Simulation summary

Na4OIBr [I4mm, No. 107] by r²SCAN → nearest neighbours (Na–O) 2.24 Å, nearest neighbours (Na–I) 3.09 Å, nearest neighbours (Na–Br) 3.17 Å
WO3 [P4/nmm] by r²SCAN + spin-orbit coupling (remark: The undoped crystal's own electrons and holes change the coefficient by 10 μV/K or more up to 10¹⁸ per cm³ at 600 K and up to 10¹⁹ at 900 K, and the second set's often at heavier doping and lower temperature too. Those values, of which some even have their sign reversed, hang on the gap, and on giving electrons and holes the same relaxation time. r2SCAN usually makes a gap too narrow. HSE06 gives these bands a gap of 1.70 eV) → undoped Seebeck coefficient (a, 600 K) -562 μV/K, undoped Seebeck coefficient (a, 900 K) -386 μV/K, undoped Seebeck coefficient (c, 600 K) -595 μV/K, undoped Seebeck coefficient (c, 900 K) 674 μV/K
SmAlO3 [Pnma], at 600 K by r²SCAN → frequency below which heat is carried in 100 nm grains (50%) 101 cm-1, frequency below which heat is carried in 100 nm grains (90%) 537 cm-1
Rb3Sr2PuO6 [C2/m] by r²SCAN+U → other spins edge below the valence band top 0.79 eV, other spins edge above the conduction band bottom 0.41 eV
Ni3CrP4 [Pm, No. 6] by r²SCAN → field gradient Vzz (Cr) 2.50 ×10²¹ V/m², field gradient's asymmetry (Cr) 0.98, quadrupole coupling size (Cr) 9.08 MHz, highest NQR line (Cr) 5.22 MHz
C22H18 [P-1] by r²SCAN+rVV10 → energy above hull 421 meV/atom, cohesive energy 5.02 eV/atom, density 1.44 g/cm³
Be3N2 [P63/mmc] by HSE06 → calculated least direct gap 6.16 eV; vs expt.: Be3N2 (Ia-3): band gap 3.8 eV (film, ellipsometry)
Hf3GaCN [P-3m1] by r²SCAN → mean Bader basin volume (Hf) 12.8 Å³, mean Bader basin volume (Ga) 22.9 Å³, mean Bader basin volume (C) 13.6 Å³, mean Bader basin volume (N) 12.2 Å³